Calculated properties

Formula	Space group	System	Functional	Remark	Result	experiment
PbGe2F6	C2/m	-	HSE06	-	calculated minimum direct band gap 4.629 eV; hole effective mass mh* harmonically averaged over directions 1.327 m0	-
In4AlGaP2As4	Cm	-	r2SCAN	-	formation energy from the elements -0.42 eV per atom	-
WFeGe	F-43m	-	r2SCAN+rVV10	-	formation energy from the elements 0.03 eV per atom	-
BiZrO4	P-1	-	r2SCANh	-	formation energy from the elements -2.37 eV per atom	-
V4Mn2Al3C3	C2/c	-	r2SCAN	-	saturation magnetization 0.42 T; spin polarization at the Fermi level -29 %	-
YCuW2O8	P-1	-	r2SCAN + SOC	The undoped crystal's own electrons and holes change the coefficient by 10 μV/K or more up to 10¹⁸ per cm³ at 900 K, and the second set's often at heavier doping and lower temperature too. Those values hang on the gap, and on giving electrons and holes the same relaxation time. r2SCAN usually makes a gap too narrow. HSE06 gives these bands a gap of 2.35 eV	relaxation-time-normalized electrical conductivity of the undoped crystal along its most conductive axis at 600 K 5e-05 ×10¹⁸ per Ω m s; relaxation-time-normalized electrical conductivity of the undoped crystal along its most conductive axis at 900 K 0.0052 ×10¹⁸ per Ω m s; σ/τ (no doping, second principal direction, T = 600 K) 3e-05 ×10¹⁸ per Ω m s; σ/τ (no doping, second principal direction, T = 900 K) 0.0030 ×10¹⁸ per Ω m s; intrinsic conductivity per relaxation time σ/τ at 600 K along the least conductive axis 1.8e-05 ×10¹⁸ per Ω m s; intrinsic conductivity per relaxation time σ/τ at 900 K along the least conductive axis 0.0020 ×10¹⁸ per Ω m s	-
Al2AsP	P-4m2	-	r2SCAN + SOC	-	intrinsic thermopower at 900 K -253 uV/K	-
KMnRhCl6	P312	-	r2SCAN+U+rVV10	-	absolute value of the nuclear quadrupole coupling constant of manganese 9.22 MHz; highest-frequency Mn NQR line 2.77 MHz; EFG Vzz (Rh) 0.68 ×10²¹ V/m²; (Vxx − Vyy)/Vzz at the Rh site 0.00; EFG Vzz (Cl) 17.0 ×10²¹ V/m²; (Vxx − Vyy)/Vzz at the Cl site 0.58	-
CdPtSn2O6	Cmmm	[001] axis strained uniaxially by +1.5%	MACE-MPA-0 (machine-learned potential)	-	lowest optical-branch frequency at the BZ center (negative for an imaginary mode) 55.25 cm⁻¹	-
Cs3SnGe2Br9	P-3m1	-	r2SCAN+rVV10	-	calculated band gap 0.51 eV	-
cotunnite-type barium difluoride	-	-	GW (G0W0@r2SCAN)	-	calculated band gap 10.93 eV	BaF2 (Fm-3m): band gap = 10.6 eV (probably a direct gap, at 298 K, by two-photon absorption)
Rb2NaRhF6	Fm-3m	-	WC	-	calculated minimum direct band gap 1.977 eV	-
C14H13BrCl2N2O2PtS	P-1	-	r2SCAN+rVV10	-	mean Bader basin volume V_Bader of Br 38.9 Å³; mean Bader basin volume V_Bader of Cl 32.2 Å³	-
RuCoSi	P4/nmm	-	PBEsol	-	formation energy from the elements -0.41 eV per atom	-
Fm-3m Al(110) on P21/m PbTi3O7(100), fit 3	-	-	r2SCAN+rVV10	-	shortest interatomic distance across the interface 1.80 Å; interfacial dipole shift 0.984 eV	-
silver(I) disulfate	P-1	(010) slab, outermost layer O, subsurface O	r2SCAN	-	calculated surface bandgap Eg 2.99 eV	-
Ni3Ir	Pmm2	-	r2SCAN	-	formation energy from the elements 0.05 eV per atom	-
NiPd2Cu2	C2/m	-	r2SCAN	-	nickel site moment 0.86 Bohr magnetons; palladium site moment 0.12 Bohr magnetons	-
Sb2C4O5F12	C2/c	-	r2SCAN+rVV10	-	formation energy from the elements -1.82 eV per atom	-
W4Mo4Re3Si22	C2/m	-	r2SCAN	with spin-orbit coupling	energy relative to competing phases 41 meV atom⁻¹	-
TiTa2	P42/mnm	-	r2SCAN	-	atomic volume 17.7 A^3/atom	-
Y5GeSi2	I4/mcm	-	r2SCAN	-	orbital-resolved DOS at EF for Y 4d (eV⁻¹ per Y atom) 1.30; orbital-resolved DOS at EF for Ge 4s (eV⁻¹ per Ge atom) 0.017; orbital-resolved DOS at EF for Ge 4p (eV⁻¹ per Ge atom) 0.13; orbital-resolved DOS at EF for Si 3p (eV⁻¹ per Si atom) 0.18	-
Sc3NiSn2	Pnma	-	r2SCAN	-	EFG Vzz (Ni) 4.34 ×10²¹ V/m²; (Vxx − Vyy)/Vzz at the Ni site 0.49; absolute value of the nuclear quadrupole coupling constant of nickel 17.0 MHz; highest-frequency Ni NQR line 8.83 MHz	-
Ca2LuRuO6	P21/c	(10-1) surface, ending in O over O, O and Ca	r2SCAN	-	site-projected magnetic moment of the outermost Ru atoms 1.38 Bohr magnetons	-
LaPtSn2	P21/m	-	r2SCAN	-	formation energy from the elements -0.95 eV per atom	-
LaTa3O9	C2/m	-	r2SCAN	-	wavenumber of the most intense Raman band 59 cm⁻¹; Raman peak area percent (strongest line) 26; Raman scattering efficiency S of the strongest mode 330 ×10⁻⁹ per cm per sr; total Raman efficiency S_tot 1300 ×10⁻⁹ per cm per sr; mean ε∞ 4.82	-
Li2CoCrS4	C2/m	-	r2SCAN	-	EFG Vzz (Li) -0.02 ×10²¹ V/m²; (Vxx − Vyy)/Vzz at the Li site 0.58; absolute value of the nuclear quadrupole coupling constant of lithium 0.019 MHz; highest-frequency Li NQR line 0.010 MHz; EFG Vzz (Co) 1.21 ×10²¹ V/m²; (Vxx − Vyy)/Vzz at the Co site 0.30	-
Sr2Au3Ge5	Ibam	-	r2SCAN	-	electronic DOS at the Fermi energy 0.30 per eV per atom	-
carborundum	Cmmm	at 3 GPa	LDA	-	lowest optical-branch frequency at the BZ center (negative for an imaginary mode) 230.2 cm⁻¹	-
silicon carbide (100) [F-43m] covered by magnesium oxide (100), fit 2	-	-	r2SCAN+rVV10 with HSE06 band edges	-	barrier height for holes going from MgO to SiC -3.48 eV; barrier height for electrons going from SiC to MgO 0.990 eV	the interface of MgO with SiC (4H): valence band offset = 3.65 eV (in size, 8 degree miscut substrate, photoemission), conduction band offset = 0.92 eV (in size, 8 degree miscut substrate, photoemission)
Ba3As2S8	P-3m1	-	r2SCAN+rVV10	-	band gap pressure coefficient -56.4 meV/GPa; calculated volumetric deformation potential of the energy gap 2.14 eV; calculated direct-gap volume deformation potential aV 2.13 eV; bulk modulus under hydrostatic loading 38.0 GPa	-
Ba2CaB6O12	R-3c	-	r2SCAN	-	energy above the hull (EAH) 0.0 meV atom⁻¹; cohesive energy 6.60 eV per atom; density 3.61 g/cm³	-